Calculated properties

At the TASK level, Sn3Ge3Cl16 (P1) (+4.5% [100] uniaxial strain) shows a calculated band gap of 2.38 eV.
According to r2SCAN+rVV10, Ag2ZnSnTeS3 (Cm) (T/K = 300) has a frequency below which heat is carried in 100 nm grains (50%) of 53 cm-1 and a frequency below which heat is carried in 100 nm grains (90%) of 139 cm-1.
At the HSE06+D3 level, C5FeO5 (C2/c) shows a volume of 15.9 Å³/atom. Measurements on it find a volume of 16.01 Å³/atom (diffraction).
At the r²SCAN level, ScZn2In (Cmcm) shows a unscreened plasma energy of free electrons of 4.82 eV, a lowest plasmon of 13.08 eV, a plasmonic quality −ε1/ε2 at 633 nm of 0.12, a sunlight absorbed by an opaque piece of 38 %, a daylight through a 10 nm film of 21 % and a width of hyperbolic range of 0.00 eV.
According to r2SCAN+rVV10 with HSE06 band edges, a MoSe2/GaGeTe heterobilayer has an electron barrier from the lower sheet into the upper of -0.0427 eV.
At the HSE06 level, VSb3(PO4)6 (P1) shows a calculated least direct gap of 2.69 eV and a calculated band gap with spin-orbit coupling of 2.70 eV.
According to r²SCAN, Nb6WAl (Amm2) has a width of hyperbolic range of 0.00 eV and a mean interband ε2 from 800 to 2500 nm of 64.
At the r2SCAN with HSE06 band edges level, F on O's site in La2O2(SO4) (C2/c) (site 8f at 0.25 0.49 0.62) shows a unpaired electrons (charge +1) of 0.00, a unpaired electrons (charge 0) of 1 and a unpaired electrons (charge -1) of 0.00.
At the r2SCAN+rVV10 level, InSbTe2 (R3m) shows a volume of 32.7 Å³/atom.
According to r2SCAN+rVV10 shifted to the HSE06 gap, IrTe6Br3 (R-3c) has a calculated onset above band gap of 0.15 eV, an onset of direct absorption at 10 per μm of 2.11 eV, a direct absorption at 589 nm of 9.9 per μm and an efficiency of an ideal solar cell 0.5 μm thick by direct absorption of 24.0 %.
According to r²SCAN, Ra3Pb(SO4)4 (Pm) has a nearest neighbours (S–O) of 1.46 Å, a nearest neighbours (Pb–O) of 2.70 Å and a nearest neighbours (Ra–O) of 2.77 Å.
According to HSE06 + spin-orbit coupling, electrons in HgTiO3 (R-3c) has a Seebeck coefficient at 600 K (doping 1e+18 per cm³) of -486 μV/K, a Seebeck coefficient at 600 K (doping 1e+19 per cm³) of -291 μV/K, a Seebeck coefficient at 600 K (doping 1e+20 per cm³) of -120 μV/K and a Seebeck coefficient at 600 K (doping 1e+21 per cm³) of -63 μV/K.
According to r²SCAN, SrMg2Zn3 (Cmcm) has a field gradient Vzz (Sr) of 0.09 ×10²¹ V/m², a field gradient's asymmetry (Sr) of 0.14, a quadrupole coupling size (Sr) of 0.649 MHz, a highest NQR line (Sr) of 0.108 MHz, a field gradient Vzz (Mg) of 0.32 ×10²¹ V/m² and a field gradient's asymmetry (Mg) of 0.70.
At the r2SCAN+rVV10 level, CrTeS (P3m1) shows a states at the Fermi level of 0.36 per eV per atom.
At the AM05 level, In2AgSn2 (P-3m1) shows a density of states within about 0.2 eV of the Fermi level of 0.389 states/eV per atom.
According to PBEsol, Hf2TaNbMn4 (P4/mmm) (1/1 SL) has a net magnetic moment of 0.10 μB/atom.
According to HSE06, a Ho atom occupying a Cd lattice site (HoCd) in Cd4TeSe3 (P-43m) (remark: further charges may be stable; 4f levels left out) has a transition level above valence band (+1/0) of 1.41 eV and a transition level below conduction band (+1/0) of 0.01 eV.
According to LC-ωPBE, GdMgAsO (P4/nmm) has a largest spin moment on one atom of 6.812 μB.
According to r2SCAN with HSE06 band edges, a Co atom occupying a Sc lattice site (CoSc) in YSc3O6 (P21/m) (2e site (0.17, 0.25, 0.59)) has an emission width at 300 K (electron capture at charge +1) of 0.54 eV.
At the rev-vdW-DF2 level, CsRbCd2P2 (P4mm) shows a calculated band gap of 0.45 eV.
At the r2SCAN+U level, manganese(II) hydrogen sulfate (P21/c) shows a highest phonon frequency of 3361 cm-1, a highest longitudinal phonon frequency at gamma of 3361 cm-1, a mean phonon frequency of 680 cm-1, a Debye temperature of the mean phonon frequency of 1305 K, a widest phonon gap of 1904 cm-1 and a zero point energy of 126.5 meV/atom.
According to r²SCAN, Sr2PtScO6 (Fm-3m) has a colour CIELAB (L*) of 41, a colour CIELAB (a*) of 2, a colour CIELAB (b*) of -3 and a colour CIELAB (C*) of 4.
According to r2SCAN+rVV10, Ac2SeS2 (P-3m1) has a field gradient Vzz (Ac) of 14.5 ×10²¹ V/m², a field gradient's asymmetry (Ac) of 0.00, a field gradient Vzz (Se) of -4.30 ×10²¹ V/m², a field gradient's asymmetry (Se) of 0.00, a field gradient Vzz (S) of 0.46 ×10²¹ V/m² and a field gradient's asymmetry (S) of 0.00.
At the r²SCAN level, La4CoCu (P21/m) shows a field gradient Vzz (Co) of 7.70 ×10²¹ V/m², a field gradient's asymmetry (Co) of 0.76, a quadrupole coupling size (Co) of 78.2 MHz, a highest NQR line (Co) of 15.7 MHz, a field gradient Vzz (Cu) of 4.55 ×10²¹ V/m² and a field gradient's asymmetry (Cu) of 0.34.
At the r²SCAN level, La2ZnIrO6 (R-3) shows a shear modulus of 56.0 GPa, a Young's modulus of 151 GPa, a Poisson ratio of 0.35, a density of 8.40 g/cm³, a hydrostatic bulk modulus of 169 GPa and a universal anisotropy index of 0.28.
At the r²SCAN level, Ca2SnGeN4 (Pmn21) shows a strongest Raman line of 300 cm-1, a strongest Raman line percent of area of 14, a strongest Raman line efficiency of 240 ×10⁻⁹ per cm per sr, a total Raman efficiency of 1700 ×10⁻⁹ per cm per sr and a mean electronic permittivity of 5.54.
According to r²SCAN, Hf3Ga (Pm-3m) has a formation energy of -0.26 eV/atom.
At the r2SCAN+rVV10 with HSE06 band edges level, a cubic AlAs(100)/cubic CdSe(110) stack shows a valence offset (film less substrate) of 0.34 eV and a conduction offset (film less substrate) of 0.93 eV.
At the r2SCAN with HSE06 band edges level, a Hf-on-In antisite (HfIn) in CuInHfS4 (Imma) (under the most favorable growth conditions for the defect) (remark: further charges may be stable) shows a formation energy with Fermi level in mid gap of -0.63 eV.
At the r2SCAN+rVV10 level, niobium oxytrifluoride (Immm) shows an energy above hull of 96 meV/atom, a cohesive energy of 5.65 eV/atom and a density of 4.37 g/cm³.
At the r²SCAN level, Fe2Pt (C2/m) shows a net magnetic moment of 2.14 μB/atom.
According to r2SCAN+rVV10, bilayer GeP2S6 (remark: this method failed a lab check: work of separation) has a work of separation of 0.264 J/m².